Calculated properties

r2SCAN + spin-orbit coupling run on B2 IrAl, electrons as charge carriers (remark: The undoped crystal's own electrons and holes change the coefficient by 10 μV/K or more up to 10²¹ per cm³ at 300 K, up to 10²¹ at 600 K and up to 10²¹ at 900 K, and the second set's often at heavier doping and lower temperature too. Those values hang on the overlap, and on giving electrons and holes the same relaxation time. HSE06 gives these bands no gap) finished: largest ratio of power factor to scattering time at 300 K = 0.44 ×10¹⁰ W/(m K² s), largest ratio of power factor to scattering time at 600 K = 2.5 ×10¹⁰ W/(m K² s), largest ratio of power factor to scattering time at 900 K = 7.3 ×10¹⁰ W/(m K² s)
PBEsol run on trizinc dinitride (R3̄c) finished: theoretical bandgap = 0.0 eV; vs experiment: Zn3N2 (cubic anti-bixbyite, Ia-3): optical gap = 1.35 eV (film, optical transmittance and reflectance)
r²SCAN run on SrRuTaO₆ (P312) finished: mh (∥ ab) = 9.3 m₀, hole eff. mass (c direction) = 9.8 m₀
PET-MAD-S 1.6+D3(BJ) (machine-learned potential) run on ε-diindium trisulfide, biaxially strained by -0.5% in the (101̄0) plane finished: strain energy Es = 0.371 meV per atom, average in-plane normal stress (+ tensile, − compressive) = -0.560 GPa
r²SCAN run on YBi₂Cu₂O₄Se₂(105) slab (I4/mmm), terminated by O over Cu, O and Se finished: mean of the two principal surface stresses (tension positive) = 0.3 N/m
r2SCAN+U run on V5W(PO4)6 (P1) finished: average Bader charge of V = 1.90 e, average Bader charge of W = 2.97 e, average Bader charge of P = 3.90 e, average Bader charge of O = -1.49 e
r²SCAN run on ThZn₄Ga₃ (P4/mmm) finished: Th-6d N(EF) per eV per Th atom = 0.25, Th-5f N(EF) per eV per Th atom = 0.27, Zn-3d N(EF) per eV per Zn atom = 0.008, Ga-4s N(EF) per eV per Ga atom = 0.027, Ga-4p N(EF) per eV per Ga atom = 0.19
r2SCAN+rVV10 run on Li3In3Sn5 (P63mc) finished: volume = 27 Å³ per atom
r2SCAN + spin-orbit coupling run on ZnInAlTeSe₃ (P1) finished: intrinsic carrier concentration at 900 K = 9.5e+14 cm^-3
r2SCAN+rVV10 run on C₁₆H₁₂N₂O₄PbS (P1̄) finished: conduction-band effective mass = 6.90 m₀
r2SCAN+U run on CrZrTaO6 (P42nm) finished: θCW = -8.6 K
r²SCAN run on Ni₂PdPt (Cmmm) finished: distance between the nearest nickel and palladium atoms = 2.62 angstrom, distance between the nearest nickel and platinum atoms = 2.62 angstrom
HSE06 + spin-orbit coupling run on Ba₃V₄O₁₃ (C2/c), electrons as charge carriers (remark: The electrons are so heavy that they may hop rather than move in bands, which the calculation assumes) finished: thermopower at 300 K for a doping level of 1e+18 cm⁻³ = -736 uV/K, thermopower at 300 K for a doping level of 1e+19 cm⁻³ = -538 uV/K, thermopower at 300 K for a doping level of 1e+20 cm⁻³ = -339 uV/K, thermopower at 300 K for a doping level of 1e+21 cm⁻³ = -136 uV/K
r²SCAN run on MgCu₂In₂S₅ (Cm) finished: theoretical minimum direct band gap = 0.424 eV
r2SCAN with HSE06's shift run on Ge₂₉Te₇₁ glass (at.%) (remark: a learned potential made the glass; this method failed a lab check: Tauc gap, between like materials) finished: theoretical optical band gap Eg from the Tauc plot = 0.508 eV
r2SCAN+rVV10 run on Gd₃GaO₆(110) with a trigonal SiO₂(101̄0) overlayer finished: shortest nearest-neighbor distance across the interface = 1.61 angstrom
r2SCAN+rVV10 run on amorphous Hf75Ti25 oxide (remark: a learned potential made the glass) finished: specific heat capacity in the harmonic approximation at 500 K = 0.374 kJ/(kg K), specific heat capacity in the harmonic approximation at 600 K = 0.387 kJ/(kg K)
r2SCAN+rVV10 shifted to the HSE06 gap run on Sr₂TbPaP₄ (P2/m) finished: refractive index in the long-wavelength limit = 3.41, ε_inf = 11.7, n at 589 nm = 3.57, long-wavelength birefringence = 0.277, optical anisotropy Δn (589 nm) = 0.587, lowest photon energy with direct absorption coefficient α_dir ≥ 1 μm⁻¹ = 0.89 eV
r²SCAN run on beta-cerium disulfide, calculated at 600 K finished: force from third-order IFCs as % of that from second-order IFCs at classical thermal displacements = 24, percentage contribution of four-phonon processes to the scattering of heat-carrying phonons = 9, coherence contribution to lattice thermal conductivity in percent = 16
r²SCAN run on LuSF (R3̄m) finished: mean longitudinal optical phonon energy = 41 meV
HSE06 run on CsHoCdTe₃ (Cmcm), Cd-on-Cs antisite (Cd_Cs) (remark: 4f levels left out) finished: charge-state transition level (+/0) referenced to the VBM = 0.84 eV, charge-state transition level (+/0) under the CBM = 1.36 eV, charge-state transition level (0/−) referenced to the VBM = 0.90 eV, charge-state transition level (0/−) under the CBM = 1.29 eV
r²SCAN run on Cu₂MgSiSe₃S (Cm) (remark: signs depend on the cell's orientation) finished: linear EO (Pockels) coefficient r42 = -1.22 pm/V, linear EO (Pockels) coefficient r51 = 1.15 pm/V, linear EO (Pockels) coefficient r23 = -0.74 pm/V, linear EO (Pockels) coefficient r13 = 0.66 pm/V, linear EO (Pockels) coefficient r33 = -0.35 pm/V, linear EO (Pockels) coefficient r62 = 0.14 pm/V
r2SCAN + spin-orbit coupling run on Cd2TeSe (I-42d) (remark: The undoped crystal's own electrons and holes change the coefficient by 10 μV/K or more up to 10¹⁸ per cm³ at 900 K, and the second set's often at heavier doping and lower temperature too. Those values hang on the gap, and on giving electrons and holes the same relaxation time. r2SCAN usually makes a gap too narrow. HSE06 gives these bands a gap of 1.27 eV) finished: Seebeck coefficient S (undoped, DOS scattering, 600 K) = -752 uV/K, Seebeck coefficient S (undoped, DOS scattering, 900 K) = -495 uV/K
BEEF-vdW run on Pt₂Au(110) slab (I4/mmm), 9.9 Å thick finished: work function Φ = 5.8 eV